Crystal, Symmetry, Method, Result, observed
AgMnO3, "P-1, no. 2", HSE, highest Mn on-site moment magnitude within atom-centered spheres 2.60 μB; highest Ag on-site moment magnitude within atom-centered spheres 0.46 μB; highest O on-site moment magnitude within atom-centered spheres 0.22 μB, -
Ba3SrRhO6, "R-3c, no. 167", HSE, highest Rh on-site moment magnitude within atom-centered spheres 0.59 μB, -
Sr3NiIrO6, "R-3c, no. 167", HSE, highest Ni on-site moment magnitude within atom-centered spheres 1.69 μB; highest Ir on-site moment magnitude within atom-centered spheres 0.50 μB, "ordered moment 1.5 μB (rhombohedral chain structure (K4CdCl6-type), for Ni, 2 K, neutron powder diffraction), ordered moment 0.5 μB (rhombohedral chain structure (K4CdCl6-type), for Ir, 2 K, neutron powder diffraction)"
Rh(O2)F4, P-1, HSE, highest O on-site moment magnitude within atom-centered spheres 0.54 μB; highest Rh on-site moment magnitude within atom-centered spheres 0.49 μB; highest F on-site moment magnitude within atom-centered spheres 0.15 μB, -